Calculated properties

Crystal, Space group, Case, experimental value, Theory, Remark, Result
Li2ZnGa, F-43m, -, -, "r2SCAN+rVV10, from the optical spectrum", -, Drude plasma energy ħω_p 7.43 eV
CsCl-type YCu, -, -, a = 3.477 Å (CsCl type), DFT (PBEsol), -, volumetric mass density 6.304 g/cm3; ⟨dNN⟩ 2.966 Å; a 3.425 Å; mean bond length between the Cu site and its 8 nearest neighbours 2.966 Å
Si4CH3Cl, P3, -, -, DFT (r2SCAN), -, electron effective mass m* 0.34 mₑ
Li2Mg4Hf9N14, P-3m1, -, -, "a learned potential, quasi-harmonic to first order, on a structure that the potential relaxed and DFT didn't", -, average linear thermal expansion coefficient at room temperature (machine-learning potential) 8.1 ppm/°C; average coefficient of linear thermal expansion between 300 and 1000 K from a machine-learned interatomic potential 9.6 ppm/°C; average Grüneisen parameter at room temperature from a machine-learning potential 1.69; (∂P/∂T)_V at room temperature from a machine-learned interatomic potential 4.79 MPa/K; linear thermal expansion coefficient along the a axis at room temperature from a machine-learning potential 7.4 ppm/°C; coefficient of thermal expansion in the b direction at room temperature calculated with a machine learning interatomic potential 7.4 ppm/°C
WTiN, Pmn21, -, -, BLYP, -, electronic density of states near the Fermi level (within about 0.2 eV) 0.540 states/eV per atom
vanadium(IV) sulfide, P-3m1, "atomically thin sheet, number of layers: 3", -, PBE+D3(BJ), -, cleavage energy 0.63 J m⁻²
VWO4, C2/m, -, -, r2SCAN+U, -, formation energy from the elements -2.32 eV atom⁻¹
CsLiHf2S5, Cmcm, -, -, r2SCAN+rVV10, -, volumetric mass density 4.91 g/cm3; energy relative to the most stable decomposition products 29 meV per atom; cohesion energy 5.23 eV atom⁻¹
AsBrCl4, Pmmn, -, -, r2SCAN+D4, -, atomic volume 29.3 Å3/atom
Fe2TiCl6, C2/m, -, -, r2SCAN+U+rVV10, -, volumetric mass density 3.13 g/cm3; energy relative to the most stable decomposition products 17 meV per atom
BaCu2As2, I4/mmm, -, -, DFT (r2SCAN), -, formation energy from the elements -0.61 eV atom⁻¹
LaBi3, Pm-3m, -, -, "PBEsol with the coupling to phonons, with spin-orbit coupling", -, γ (with SOC) 13.68 mJ/(mol K²)
LiSr2NH2, Pnma, -, -, r2SCAN+rVV10, -, formation energy from the elements -0.65 eV atom⁻¹
zinc-blende GaAs, F-43m, +1.2% uniaxial strain along [110], unstrained GaAs (F-43m): highest zone-centre phonon 268.2 cm⁻¹ (far-infrared ellipsometry), DFT (PBEsol), without LO-TO splitting, top zone-centre optical mode 263 1/cm
Ga2AlP2As, I-4m2, -, -, DFT (LDA), -, lowest Γ-point phonon frequency excluding acoustic modes (imaginary reported as negative) 81.48 1/cm
CsAg2AuTe2, P1, -, -, rev-vdW-DF2, -, calculated direct gap Eg^dir 0.94 eV
FeAlMoO6, Immm, -, -, DFT (PBE), -, volumetric mass density 1.79 g/cm3; energy relative to the most stable decomposition products 115 meV per atom; cohesion energy 5.68 eV atom⁻¹
tetragonal rutile tin(IV) oxide, -, (001) in-plane biaxial strain of -1.5%, -, MACE-MPA-0 (machine-learned potential), -, strain energy 4.737 meV per atom; average of the two in-plane principal stresses (tension taken as positive) -4.118 GPa
Cu5AuI6, C222, -, -, optB86b-vdW, -, volumetric mass density 6.51 g/cm3
Hf2Ir6B, Fm-3m, -, -, DFT (PBE), -, calculated band gap 0.00 eV
Ti3TaIn2C2, P3m1, -, -, DFT (r2SCAN), -, formation energy from the elements -0.73 eV atom⁻¹
TbAu2Pb5, P4/mmm, -, -, DFT (r2SCAN), -, formation energy from the elements -0.32 eV atom⁻¹
indium tribromide, P-3m1, under an applied pressure of 12 GPa, -, DFT (LDA), -, electronic density of states at the Fermi level N(EF) 0.266 states/eV per atom; mean magnitude of the group velocity on the Fermi surface 2.071 10⁵ m/s
tetragonal scheelite BiVO4, I41/a, -, -, DFT (PBE), -, calculated direct gap Eg^dir 2.25 eV
CrReO3F3, P1, -, -, r2SCAN+U, -, formation energy from the elements -2.32 eV atom⁻¹
Sm4Pt7Al6, Im-3m, -, -, DFT (PBE), 4f moments left out, net spin moment 0.00 Bohr magnetons per atom
NaPtAs, P213, -, -, DFT (r2SCAN), -, net spin moment 0.00 Bohr magnetons per atom
ScPd2Be3, P6/mmm, -, -, DFT (r2SCAN), -, volumetric mass density 5.99 g/cm3; cohesion energy 4.45 eV atom⁻¹; density of states at the Fermi level 0.552 per eV per atom
ScAlN2, P-4m2, +2% biaxial strain in the (001) plane, -, DFT (LDA), -, strain energy 5.119 meV per atom; average of the two in-plane principal stresses (tension taken as positive) 3.269 GPa
L12 ScGa3, Pm-3m, -, "a = 4.092 Å (cubic AuCu3-type, powder X-ray diffraction)", DFT (PBEsol), -, a 4.049 Å; volumetric mass density 6.359 g/cm3; ⟨dNN⟩ 2.863 Å
lead monoselenide, I4/mmm, "Au substituting for Pb (Au_Pb), +1% equibiaxial strain parallel to (001), Au doping level 25%", -, DFT (LDA), -, calculated electronic gap between occupied and empty levels 0.000 eV
hexagonal zinc(II) sulfide, -, -, "ZnS (cubic, F-43m): static permittivity 8.32", DFT (PBEsol), -, static dielectric constant κ 8.9